DFT results

| formula | space group | functional | atomic volume [Å^3/atom] | experimental value |
|---|---|---|---|---|
| TiSeTe | P3m1 | optB88-vdW | 25.6 | - |
| Tl4Se2S | Cmcm | r2SCAN+rVV10 | 30.1 | - |
| Zr4MoN5 | R-3m | DFT-PBEsol | 11.4 | - |
| ZrSnPtS4Se2 | Cm | rVV10 | 23.8 | - |
| La2Se3 | Pnma | r2SCAN+rVV10 | 28.0 | - |
| KSr2NpO5 | Immm | r2SCAN+U | 17.8 | - |
| Ta6NiPt | Pm-3 | HISS | 16.6 | - |
| CaMgP2Se6 | R3 | r2SCAN+rVV10 | 25.4 | - |
| Ti2CuSb3 | P-4m2 | DFT-PBEsol | 19.1 | volume 22.18 Å³/atom (diffraction) |
| Ni3B (trinickel boride) | Cmcm | SevenNet-l3i5 (machine-learned potential) | 9.3 | Ni3B (Pnma): volume 9.48 Å³/atom (293 K, diffraction) |
| CsSrCO3F | P-6m2 | r2SCAN+D3(BJ)-ATM | 17.4 | - |
| ordered Mo3Sn0.5Ge0.5 | Pm-3 | DFT (r2SCAN) | 15.9 | - |
| CsLa(SO4)2 (cesium lanthanum sulfate) | P-3 | DFT (r2SCAN) | 18.9 | CsLa(SO4)2 (P21/c): volume 15.53 Å³/atom (diffraction) |
| alpha-MoB2 | P6/mmm | DFT-PBEsol | 8.6 | volume 8.36 Å³/atom (diffraction) |
| EuCuScSe2S | Cmcm | DFT (r2SCAN) | 21.0 | - |
| RbLiWO4 | I-4 | PET-OMat-S (machine-learned potential) | 19.9 | - |
| W2Al | I4/mcm | DFT-PBEsol | 15.1 | - |
| Ba2CaB2N4 | R-3m | r2SCAN+rVV10 | 16.9 | - |
| Ba3SeO6 | R-3 | DFT (LDA) | 15.1 | - |
| Lu2SeO5 | Aem2 | MACE-MPA-0+D3(BJ) (machine-learned potential) | 13.5 | - |
| C15H18N2O4S | P-1 | r2SCAN+rVV10 | 9.0 | - |
| Sc3CSe2 | C2/m | DFT (r2SCAN) | 17.7 | - |
| Ge2Sn | I4_1/amd | GFN1-xTB (tight binding) | 26.7 | - |
| BaCa2PbCl8 | P2/m | r2SCAN+rVV10 | 30.6 | - |
| AlB2-type YB2 | P6/mmm | LAK | 12.3 | volume 12.12 Å³/atom (diffraction) |
| ordered Mg0.25Cd0.75S | C2/m | hybrid DFT (HSE06) | 19.6 | - |
| PtGe2 (platinum digermanide) | Pnnm | DFT (LDA) | 17.0 | volume 17.39 Å³/atom (diffraction) |
| BaGaAs | C2/m | r2SCAN+rVV10 | 28.3 | - |
| Ba2ZnHfS5 | Cmc21 | r2SCAN+rVV10 | 24.6 | - |
| Ba4AuBi2As2 | C2/m | r2SCAN+rVV10 | 35.2 | - |
| GaAl3N2P2 | P3m1 | DFT (r2SCAN) | 15.3 | - |
| C40 niobium disilicide | P6_222 | PBE0 | 14.4 | volume 14.60 Å³/atom (diffraction) |